Computed values

| compound | symmetry | case | theory | remark | result | measured |
|---|---|---|---|---|---|---|
| PdInSn3 | C2/m, No. 12 | Mössbauer hyperfine parameters of 119Sn | r2SCAN | - | average Mössbauer isomer shift (IS) referenced to CaSnO3 or SnO2 2.54 mm/s | - |
| amorphous Ti0.6Ca0.4O1.6 on monolayer MoS2 | - | - | r²SCAN with hybrid band edges | a learned potential made the glass; this method failed its lab check | electron tunneling barrier 2.148 eV; hole tunneling barrier 1.252 eV | - |
| hexagonal rhenium diboride | - | - | r2SCAN | - | ε2 at 3 eV excluding the intraband (Drude) term 15; ε2 at 5 eV excluding the intraband (Drude) term 15 | - |
| Sr3Zn3Ga2 | Cmcm, No. 63 | - | r2SCAN | - | DOS at EF 0.49 per eV per atom | - |
| In5As4Sb | I-4m2, No. 119 | +2.4% uniaxial strain along [001] | r2SCAN | - | strain energy 2.647 meV/atom; σ_uniaxial (tensile > 0) 1.215 GPa | - |
| ZrCoGe | Pnma, No. 62 | - | r2SCAN | - | volume scaling exponent of the magnetic moment 2.36; bulk modulus (K) 148 GPa | - |
| MgV2O4 | Cmcm | spins alternating (010) planes | r2SCAN | - | atomic volume 9.5 Å^3/atom | MgV2O4 (Fd-3m): volume 10.66 Å³/atom (diffraction) |
| Zr2TiVN4 | R3m, No. 160 | Cr-for-vanadium substitution, 1 in 4 | PBEsol | - | near-EF spin polarization 9.40 %; net magnetic moment of the simulation cell (spin only) 2.897 Bohr magnetons; largest atomic spin magnetic moment 1.929 Bohr magnetons | - |
| tetragonal BiOCl | P4/nmm | S on Cl's site | r²SCAN+rVV10 with HSE06 band edges | further charges may be stable | ZPL (e⁻ capture at q = 0) 2.28 eV; relaxation energy E_rel (electron capture, initial charge 0) 0.78 eV; ⟨ħω⟩ (e⁻ capture, initial q = 0) 33 meV; HR factor S, lower limit (e⁻ capture, charge state 0) 23.4; configuration-coordinate crossing-point barrier for electron capture by the 0 charge state 0.73 eV; Eem (radiative e⁻ capture, initial charge 0) 1.50 eV | - |
| CuCoO3 | R-3, No. 148 | at 600 K | r²SCAN+U | - | single-grain lattice thermal conductivity κl (a axis, 100 nm grain) 9.4 W/mK; κL ∥ b (within one 100 nm grain) 9.4 W/mK; phonon thermal conductivity in the c direction inside one 100 nm grain 10 W/mK | - |
| CaPdIn | Pnma, No. 62 | - | r²SCAN with the coupling to phonons | - | Sommerfeld coefficient γ (r2SCAN, SOC-corrected where applicable) 4.01 mJ/(mol K²) | - |
| neptunium tetrabromide (NpBr4) | C2/m, No. 12 | - | HSE06 | - | calculated monolayer band gap 2.25 eV | - |